DFT results

LuPa2O6 in Immm by DFT (r2SCAN) -> L* 42, CIELAB a* -1, color parameter b* -4, colour coordinate C* (CIELAB) 4
CsCuHfS₃ in No. 63 by DFT (r2SCAN) -> non-SOC r2SCAN band gap 1.00 eV; vs expt.: band gap 1.7 eV (powder, diffuse reflectance)
Dy2NiAs2 in P63/mmc, holes by hybrid DFT (HSE06) -> peak thermoelectric power factor per relaxation time at 300 K 0.0031 ×10¹⁰ W/(m K² s), peak thermoelectric power factor per relaxation time at 600 K 0.022 ×10¹⁰ W/(m K² s), peak thermoelectric power factor per relaxation time at 900 K 0.0037 ×10¹⁰ W/(m K² s)
LaMgPd₂Si₂ in No. 164 by DFT (r2SCAN) (remark: metallic, and in good metals electrons carry most of the heat) -> bulk/shear modulus ratio 2.19, vl 5.23 km s⁻¹, S-wave velocity VS 2.78 km s⁻¹, mean acoustic wave velocity 3.11 km s⁻¹, Debye temperature TD 348 K, minimum lattice thermal conductivity 0.85 W/(m K)
InGa₂AlS₆ in No. 15 by DFT (r2SCAN) -> ΔE_hull 43 meV/atom, E_coh per atom 3.81 eV/atom, theoretical density 3.86 g/cm3
SrCa₂Au in No. 62 by DFT (r2SCAN) -> formation energy from the elements -0.47 eV/atom
WCoGe in P63mc by SevenNet-l3i5 (machine-learned potential) -> lowest q = 0 optical phonon frequency ν_opt (minus sign if imaginary) 88.75 cm⁻¹
AuGaBrI₃ in No. 1, freestanding sheet, thickness of 2 layers by HSE06+D3(BJ) (remark: doubtful) -> E_vac − E_VBM 7.03 eV
In₅As₂Sb₃ in No. 71 by SevenNet-0 (machine-learned potential) -> G_Hill 15.82 GPa, E_Hill 43.19 GPa, isotropic Poisson ratio (VRH) 0.365, isotropic aggregate VP 3.320 km s⁻¹, transverse acoustic velocity vT in polycrystalline form 1.530 km s⁻¹, Debye temperature ΘD from the average sound velocity 171.6 K
Nb₆C₅(110) grown on Ba₂ZnBi₂(011) by r2SCAN+rVV10 (remark: this method failed a lab check: work of separation) -> work of separation 1.84 J/m²
CuBr(110) grown on CuGaSe₂(110) by r2SCAN+rVV10 -> work of separation 0.648 J/m², shortest nearest-neighbor distance across the interface 2.31 Å, interface dipole potential step ΔV 0.0246 eV
Pd₂Sc₂O₇ in No. 227 by r2SCAN+SOC -> 900 K thermoelectric power (TEP) without doping -645 uV/K